Computed values

compound	symmetry	system	theory	remark	result	experiment
Cs4CrSe4	I-42m, no. 121	-	DFT (PBEsol)	-	theoretical density 4.249 g/cm³; mean NN distance 2.874 Å; cell parameter a 7.085 Å; unit-cell parameter c 14.01 Å; mean first-shell distance at the Se site 2.315 Å	-
HfNi5Ge	P4/mmm, no. 123	-	r2SCAN meta-GGA	-	density of states at the Fermi level with spin-orbit coupling 0.22 per eV per atom	-
Ca2Sb2O5	Pnma, no. 62	-	r2SCAN shifted to the HSE06 gap	-	optical absorption edge at 1 μm⁻¹ (direct transitions only) 3.03 eV; theoretical blueshift of the absorption onset from the bandgap 0.34 eV; optical absorption edge at 10 μm⁻¹ (direct transitions only) 3.10 eV; direct contribution to the absorption coefficient at 589 nm 0.00 per μm; maximum theoretical PV efficiency for a 0.5-micrometer-thick absorber (direct absorption only) 3.8 %	-
Ir3Pd3Ge2Si	P-6, no. 174	-	r2SCAN+SOC	-	density of electronic states g(E) within roughly 0.2 eV on either side of the Fermi level 0.613 states/eV per atom	-
Sr2Ru3O8(31-1) surface	C2/m, no. 12	O-terminated, with O and Ru beneath	r2SCAN meta-GGA	-	theoretical band gap energy at the crystal face 0.39 eV	-
NaBiO3	Pnma, no. 62	-	r2SCAN, without spin-orbit coupling, over all directions	-	effective mass of electrons 0.72 m_e	-
Cs2BeO2	P2_1/c, no. 14	-	r2SCAN meta-GGA	-	hull distance 0.0 meV per atom; cohesive energy of the solid 4.13 eV/atom; theoretical density 4.59 g/cm³	-
Ge3Sb4O12	I-43d	holes	r2SCAN with spin–orbit coupling	-	Seebeck coefficient S at T = 600 K and doping concentration 1e+18 cm⁻³ 740 uV/K; Seebeck coefficient S at T = 600 K and doping concentration 1e+19 cm⁻³ 542 uV/K; Seebeck coefficient S at T = 600 K and doping concentration 1e+20 cm⁻³ 343 uV/K; Seebeck coefficient S at T = 600 K and doping concentration 1e+21 cm⁻³ 143 uV/K	-
Ru5Ge2Si3	P2/m	-	r2SCAN+rVV10	-	density of electronic states g(E) within roughly 0.2 eV on either side of the Fermi level 0.156 states/eV per atom	-
B0.53Si0.47O0.779N0.637 glass	-	-	r2SCAN+rVV10	a learned potential made the glass	harmonic lattice specific heat CV at 500 K 1.09 kJ/(kg K); harmonic lattice specific heat CV at 600 K 1.18 kJ/(kg K)	-
K4CdAs2	R-3m, no. 166	positive charge carriers (holes)	HSE06 with spin–orbit coupling	-	Seebeck coefficient S at T = 600 K and doping concentration 1e+18 cm⁻³ 785 uV/K; Seebeck coefficient S at T = 600 K and doping concentration 1e+19 cm⁻³ 586 uV/K; Seebeck coefficient S at T = 600 K and doping concentration 1e+20 cm⁻³ 388 uV/K; Seebeck coefficient S at T = 600 K and doping concentration 1e+21 cm⁻³ 187 uV/K	-
Ba2Nb5O9	P4/mmm, no. 123	Cd replacing Nb (CdNb) (5-fold site), 1 out of 10	rev-vdW-DF2	-	density of electronic states g(E) within roughly 0.4 eV on either side of the Fermi level 0.192 states/eV per atom	-
Ti2NbZn	I4/mmm, no. 139	neutral N at an interstitial site (N_i), 36-atom supercell, referenced to the pure elements	r2SCAN meta-GGA	-	E_form -2.91 eV	-
Mg2AgAl2	C2/m, no. 12	-	r2SCAN meta-GGA	-	g(EF) 0.30 per eV per atom	-
InGaS2	I4/mcm	-	r2SCAN meta-GGA	-	E_form -0.73 eV/atom	-
TiRhNiCu	Pmmm	-	HSE06 hybrid DFT	-	lowest ω_opt(Γ) (< 0 if imaginary) 159.3 cm-1	-
NaAgMoO4	Pnma	-	r2SCAN meta-GGA	-	theoretical band-gap energy 2.77 eV	-
LiAgPb	P63/mmc	-	r2SCAN meta-GGA	-	E_form -0.15 eV/atom	-
cubic Hf3N4	I-43d, no. 220	-	rVV10	-	B0 202 GPa	bulk modulus = 227 GPa (powder, compression measurements)
alpha-Bi2O3	-	O interstitial (O_i)	r2SCAN with HSE06 band edges	-	PL FWHM (300 K, electron capture, initial charge +2) 0.54 eV	-
Li3BiO4	P2/c, no. 13	-	WC	-	theoretical Eg (direct) 1.818 eV	-
La3Zn2Ga	P4/mmm, no. 123	(100) in-plane biaxial strain of -0.75%	r2SCAN+SOC	-	volume per atom 26.4 Å3/atom	-
4H-SiC	P6_3mc, no. 186	Ga–vacancy defect pair (GaSi–VSi)	HSE06 hybrid DFT	Ga_Si–v_Si can rearrange into a lower defect	net spin magnetic moment ms at defect charge -2 3 μB	-
Y2ScCu4Ge4	Immm, no. 71	-	r2SCAN meta-GGA	-	average energy of a set of vacancies 1.65 eV	-
Cs3Te2OF10	I4/mmm	-	r2SCAN meta-GGA	-	total magnetic moment per atom 0.00 μB/atom	-
Sn10Si5S85 glass	-	-	r2SCAN+rVV10	a learned potential made the glass; its conductivities tend to be high	Cahill-Pohl minimum thermal conductivity at 300 K 0.35 W/(m·K); Cahill-Pohl minimum thermal conductivity at high temperature 0.36 W/(m·K); longitudinal sound velocity 2.74 km/s; S-wave velocity 1.49 km/s	-
C3H14F5N	P-1	-	r2SCAN+rVV10	-	theoretical band-gap energy 8.29 eV	-
SrZnV(PO4)2	P-1	-	r2SCAN+DMFT at 600 K with no U on the anions, paramagnetic, at long wavelengths	-	DMFT refractive index n in the long-wavelength limit 1.74	-
P4/nmm LaOF(001) on Fdd2 PtF4(100)	-	-	r2SCAN+rVV10 with HSE06 band edges	-	valence-band edge of LaOF above that of PtF4 1.13 eV; conduction-band edge of LaOF above that of PtF4 4.22 eV	-
AgOF(001) surface	P-1, no. 2	terminated by half a plane of O, with half a plane of O and Ag beneath, from the bulk band edges	HSE06 hybrid DFT	-	surface ionization energy 5.98 eV	-
BaTi2O5	Pnma	-	r2SCAN meta-GGA	-	ratio of bulk modulus to shear modulus 1.95; longitudinal acoustic velocity 6.21 km/s; vt 3.43 km/s; mean sound velocity vm 3.82 km/s; Debye temperature 475 K; lower limit of lattice thermal conductivity 1.3 W/(m·K)	-
SrMnTeO6	P312, no. 149	-	r2SCAN+U	-	one-dimensional rms displacement of Sr atoms at 298 K 0.086 Å; one-dimensional rms displacement of Mn atoms at 298 K 0.066 Å; one-dimensional rms displacement of Te atoms at 298 K 0.063 Å; one-dimensional rms displacement of O atoms at 298 K 0.086 Å	-